Computed values

Task: estimate the r2SCAN result for BaPbMnO4 (I4mm).
Answer: volume per atom 14.1 Å³ per atom

Task: estimate the r2SCAN+rVV10 result for CsPCl4 (C2/m).
Answer: volume per atom 33.2 Å³ per atom

Task: estimate the PET-MAD-S 1.6 (machine-learned potential) result for BSiGeAs (P-4) (2 + 2 superlattice).
Answer: volume per atom 17.0 Å³ per atom

Task: estimate the SevenNet-0 (machine-learned potential) result for BaP3 (P21/c).
Answer: volume per atom 25.8 Å³ per atom

Task: estimate the r2SCAN result for ZrSc3C2Se2 (P3m1).
Answer: volume per atom 16.4 Å³ per atom

Task: estimate the r2SCAN+rVV10 result for Rb2LaThS4 (P2/m).
Answer: volume per atom 29.2 Å³ per atom

Task: estimate the r2SCAN+rVV10 result for Na3Sr2PaTe6 (C2/m).
Answer: volume per atom 33.6 Å³ per atom

Q: What does r2SCAN+U give for Mn3Co2O8 (Pmn21)?
A: The volume per atom is 10.1 Å³ per atom.
In experiments on it, the volume is 10.16 Å³/atom (diffraction).

Task: estimate the r2SCAN result for CdMg23Sr6 (Fm-3m).
Answer: volume per atom 28.1 Å³ per atom

Task: estimate the r2SCAN result for TiLiNaN2 (C2/m).
Answer: volume per atom 12.7 Å³ per atom

Q: What does r2SCAN give for GaIn5Sr (P4/mmm)?
A: The volume per atom is 27.0 Å³ per atom.

Task: estimate the r2SCAN result for Ga2Ag6Ca3Sr (R3m).
Answer: volume per atom 21.9 Å³ per atom

Q: What does r2SCAN give for gadolinium digermanate (Gd2Ge2O7) (C2/m)?
A: The volume per atom is 14.5 Å³ per atom.
In the lab, Gd2Ge2O7 (P1) shows a volume of 13.02 Å³/atom (diffraction).

Task: estimate the HSE06 result for barium aluminum tantalate (Ba2AlTaO6) (Fm-3m).
Answer: volume per atom 12.6 Å³ per atom

Task: estimate the r2SCAN+rVV10 result for disodium hexatitanate (Na2Ti6O13) (C2/m).
Answer: volume per atom 12.1 Å³ per atom
Measurements on it find a volume of 12.20 Å³/atom (diffraction).

Q: What does r2SCAN give for orthorhombic inverse perovskite Ca3GeO (Pnma)?
A: The volume per atom is 20.9 Å³ per atom.
Experimentally, it has a volume of 21.12 Å³/atom (diffraction).

Q: What does PET-OMAD-S (machine-learned potential) give for ZnMg5 (Amm2) (ε_biax = +1% in the (100) plane)?
A: The volume per atom is 20.9 Å³ per atom.

Q: What does LDA give for RhRuMnHf (F-43m)?
A: The volume per atom is 14.5 Å³ per atom.

Task: estimate the HSE06 result for ordered Ge0.375Sn0.375Si0.25 (Cm) (ε_biax = +1.5% in the (001) plane).
Answer: volume per atom 26.6 Å³ per atom

Q: What does r2SCAN+U give for Sc2FeMnO6 (Ibca)?
A: The volume per atom is 11.3 Å³ per atom.

Task: estimate the BEEF-vdW result for Cd4Sb2S (I4/mmm).
Answer: volume per atom 29.6 Å³ per atom

Q: What does r2SCAN give for Ga3CuSr2 (Fmmm)?
A: The volume per atom is 24.7 Å³ per atom.

Q: What does HSE03 give for CdGa2S4 (P-42m)?
A: The volume per atom is 22.9 Å³ per atom.
Experimentally, CdGa2S4 (I-4) has a volume of 22.37 Å³/atom (diffraction).

Q: What does r2SCAN+SOC give for Sc4Sb2PS (P4/mmm)?
A: The volume per atom is 22.0 Å³ per atom.